[r2SCAN] monoclinic Y3Au7Si4 in #12: hull distance = 27 meV atom⁻¹, atomization energy per atom = 4.56 eV/atom, total density of states (TDOS) at EF = 0.28 per eV per atom, bare Sommerfeld coefficient = 9.4 mJ/(mol K²), calculated density = 11.18 g/cc, E_form (SOC) = -0.658 eV/atom
[r2SCAN] tetragonal SrSc2In2 in #127: hull distance = 92 meV atom⁻¹, atomization energy per atom = 3.35 eV/atom, total density of states (TDOS) at EF = 0.61 per eV per atom, bare Sommerfeld coefficient = 7.20 mJ/(mol K²), calculated density = 5.17 g/cc
[r2SCAN] YNi4In in Cmmm: hull distance = 54 meV atom⁻¹, atomization energy per atom = 4.50 eV/atom, total density of states (TDOS) at EF = 0.63 per eV per atom, bare Sommerfeld coefficient = 8.94 mJ/(mol K²), calculated density = 8.09 g/cc
[r2SCAN] orthorhombic Mg6IrCu5 in #65: hull distance = 83 meV atom⁻¹, atomization energy per atom = 3.19 eV/atom, total density of states (TDOS) at EF = 0.34 per eV per atom, bare Sommerfeld coefficient = 9.7 mJ/(mol K²), calculated density = 6.01 g/cc, E_form (SOC) = -0.116 eV/atom
[r2SCAN] cubic BaSrPt4 in #216: hull distance = 16 meV atom⁻¹, atomization energy per atom = 5.31 eV/atom, total density of states (TDOS) at EF = 0.63 per eV per atom, bare Sommerfeld coefficient = 8.94 mJ/(mol K²), calculated density = 13.5 g/cc, E_form (SOC) = -0.846 eV/atom
[r2SCAN] orthorhombic nickel monosilicide (NiSi) in #59: hull distance = 61 meV atom⁻¹, atomization energy per atom = 5.07 eV/atom, total density of states (TDOS) at EF = 0.25 per eV per atom, bare Sommerfeld coefficient = 1.18 mJ/(mol K²), calculated density = 6.37 g/cc; vs experiment: NiSi (B31 (MnP type), Pnma): density = 5.86 g/cm³; NiSi (Pnma): Sommerfeld coefficient = 1.73 mJ/(mol K²)
[r2SCAN] orthorhombic CaHgSi in #63: hull distance = 15 meV atom⁻¹, atomization energy per atom = 2.87 eV/atom, total density of states (TDOS) at EF = 0.32 per eV per atom, bare Sommerfeld coefficient = 2.28 mJ/(mol K²), calculated density = 6.40 g/cc, E_form (SOC) = -0.483 eV/atom
[r2SCAN] orthorhombic Ho2Ni2Al in #71: hull distance = 0.0 meV atom⁻¹, total density of states (TDOS) at EF = 0.55 per eV per atom, bare Sommerfeld coefficient = 6.50 mJ/(mol K²), calculated density = 8.66 g/cc
[r2SCAN] La5YIn4 in P4/mmm: hull distance = 81 meV atom⁻¹, atomization energy per atom = 3.83 eV/atom, total density of states (TDOS) at EF = 0.73 per eV per atom, bare Sommerfeld coefficient = 17.1 mJ/(mol K²), calculated density = 6.38 g/cc
[r2SCAN] monoclinic Ta6W2Mo in #12: hull distance = 41 meV atom⁻¹, atomization energy per atom = 7.77 eV/atom, total density of states (TDOS) at EF = 0.84 per eV per atom, bare Sommerfeld coefficient = 17.91 mJ/(mol K²), calculated density = 16.62 g/cc, E_form (SOC) = -0.064 eV/atom
[r2SCAN] monoclinic Cu3Ag7 in #8: hull distance = 63 meV atom⁻¹, atomization energy per atom = 3.11 eV/atom, total density of states (TDOS) at EF = 0.26 per eV per atom, bare Sommerfeld coefficient = 6.2 mJ/(mol K²), calculated density = 10.09 g/cc
[r2SCAN] hexagonal YPdAs in #186: hull distance = 17 meV atom⁻¹, atomization energy per atom = 4.99 eV/atom, total density of states (TDOS) at EF = 0.12 per eV per atom, bare Sommerfeld coefficient = 0.84 mJ/(mol K²), calculated density = 7.51 g/cc
[r2SCAN] hexagonal LaPt3Ge2 in #194: hull distance = 90 meV atom⁻¹, atomization energy per atom = 5.64 eV/atom, total density of states (TDOS) at EF = 0.45 per eV per atom, bare Sommerfeld coefficient = 6.42 mJ/(mol K²), calculated density = 12.8 g/cc, E_form (SOC) = -0.821 eV/atom
[r2SCAN] tetragonal Ta2Ni9Au in #123: hull distance = 32 meV atom⁻¹, atomization energy per atom = 5.30 eV/atom, total density of states (TDOS) at EF = 0.25 per eV per atom, bare Sommerfeld coefficient = 7.2 mJ/(mol K²), calculated density = 12.45 g/cc, E_form (SOC) = -0.209 eV/atom
[r2SCAN] tetragonal RhIr2 in #123: hull distance = 13 meV atom⁻¹, atomization energy per atom = 6.58 eV/atom, total density of states (TDOS) at EF = 0.98 per eV per atom, bare Sommerfeld coefficient = 6.90 mJ/(mol K²), calculated density = 19.22 g/cc, E_form (SOC) = -0.024 eV/atom
[r2SCAN] Mg3Ga5 in Cmcm: hull distance = 21 meV atom⁻¹, atomization energy per atom = 2.55 eV/atom, total density of states (TDOS) at EF = 0.22 per eV per atom, bare Sommerfeld coefficient = 4.08 mJ/(mol K²), calculated density = 4.60 g/cc
[r2SCAN] tetragonal EuThV2O8 in #119: hull distance = 0.0 meV atom⁻¹, atomization energy per atom = 6.60 eV/atom, total density of states (TDOS) at EF = 0.25 per eV per atom, bare Sommerfeld coefficient = 7.1 mJ/(mol K²), calculated density = 5.83 g/cc, E_form (SOC) = -3.251 eV/atom
[r2SCAN+U] AgCr(PO4)2 in P-1: hull distance = 78 meV atom⁻¹, total density of states (TDOS) at EF = 0.05 per eV per atom, bare Sommerfeld coefficient = 1.3 mJ/(mol K²), calculated density = 3.96 g/cc
[r2SCAN] ScIr3B in Pm-3m: hull distance = 92 meV atom⁻¹, atomization energy per atom = 7.02 eV/atom, total density of states (TDOS) at EF = 0.42 per eV per atom, bare Sommerfeld coefficient = 4.90 mJ/(mol K²), calculated density = 15.05 g/cc, E_form (SOC) = -0.666 eV/atom
[r2SCAN+rVV10] cubic Fr2EuAgBr6 in #225: hull distance = 0.0 meV atom⁻¹, total density of states (TDOS) at EF = 0.41 per eV per atom, bare Sommerfeld coefficient = 9.6 mJ/(mol K²), calculated density = 5.52 g/cc, E_form (SOC) = -1.687 eV/atom
[r2SCAN] YCu3 in Pmmn: hull distance = 49 meV atom⁻¹, atomization energy per atom = 4.12 eV/atom, total density of states (TDOS) at EF = 0.61 per eV per atom, bare Sommerfeld coefficient = 5.76 mJ/(mol K²), calculated density = 7.03 g/cc
[r2SCAN] trigonal CuRhTeO6 in #163: hull distance = 75 meV atom⁻¹, atomization energy per atom = 4.04 eV/atom, total density of states (TDOS) at EF = 0.42 per eV per atom, bare Sommerfeld coefficient = 8.82 mJ/(mol K²), calculated density = 6.63 g/cc, E_form (SOC) = -0.850 eV/atom
[r2SCAN+rVV10] rhombohedral Y8ZnP3Te4 in #166: hull distance = 42 meV atom⁻¹, atomization energy per atom = 5.15 eV/atom, total density of states (TDOS) at EF = 0.26 per eV per atom, bare Sommerfeld coefficient = 9.9 mJ/(mol K²), calculated density = 5.51 g/cc, E_form (SOC) = -1.582 eV/atom
[r2SCAN] hexagonal Ba2Au7Zn12 in #174: hull distance = 44 meV atom⁻¹, atomization energy per atom = 2.54 eV/atom, total density of states (TDOS) at EF = 0.27 per eV per atom, bare Sommerfeld coefficient = 13.2 mJ/(mol K²), calculated density = 10.37 g/cc, E_form (SOC) = -0.377 eV/atom
[r2SCAN] tetragonal YMn2Ga4 in #139: hull distance = 72 meV atom⁻¹, atomization energy per atom = 3.53 eV/atom, total density of states (TDOS) at EF = 0.38 per eV per atom, bare Sommerfeld coefficient = 6.23 mJ/(mol K²), calculated density = 6.82 g/cc
[r2SCAN] tetragonal Y2RhAl4Ge2 in #139: hull distance = 0.0 meV atom⁻¹, atomization energy per atom = 4.81 eV/atom, total density of states (TDOS) at EF = 0.22 per eV per atom, bare Sommerfeld coefficient = 4.59 mJ/(mol K²), calculated density = 5.17 g/cc
[r2SCAN] triclinic Mg4In7Ga in #2: hull distance = 48 meV atom⁻¹, atomization energy per atom = 2.27 eV/atom, total density of states (TDOS) at EF = 0.37 per eV per atom, bare Sommerfeld coefficient = 10.6 mJ/(mol K²), calculated density = 5.79 g/cc
[r2SCAN+U] rhombohedral Cu3RuO6 in #148: hull distance = 85 meV atom⁻¹, total density of states (TDOS) at EF = 0.25 per eV per atom, bare Sommerfeld coefficient = 5.9 mJ/(mol K²), calculated density = 6.26 g/cc
[r2SCAN] tetragonal Ca2MnIr3Si4 in #115: hull distance = 76 meV atom⁻¹, atomization energy per atom = 5.56 eV/atom, total density of states (TDOS) at EF = 0.50 per eV per atom, bare Sommerfeld coefficient = 11.8 mJ/(mol K²), calculated density = 8.15 g/cc, E_form (SOC) = -0.813 eV/atom
[r2SCAN] CaLaAuGa in F-43m: hull distance = 67 meV atom⁻¹, atomization energy per atom = 3.78 eV/atom, total density of states (TDOS) at EF = 0.69 per eV per atom, bare Sommerfeld coefficient = 6.48 mJ/(mol K²), calculated density = 7.24 g/cc, E_form (SOC) = -0.717 eV/atom
[r2SCAN] cubic PdIn2 in #225: hull distance = 9 meV atom⁻¹, atomization energy per atom = 3.45 eV/atom, total density of states (TDOS) at EF = 0.37 per eV per atom, bare Sommerfeld coefficient = 2.58 mJ/(mol K²), calculated density = 8.54 g/cc
[r2SCAN+rVV10] rhombohedral Ba2RhPt in #160: hull distance = 22 meV atom⁻¹, atomization energy per atom = 4.61 eV/atom, total density of states (TDOS) at EF = 0.30 per eV per atom, bare Sommerfeld coefficient = 2.80 mJ/(mol K²), calculated density = 6.55 g/cc, E_form (SOC) = -0.491 eV/atom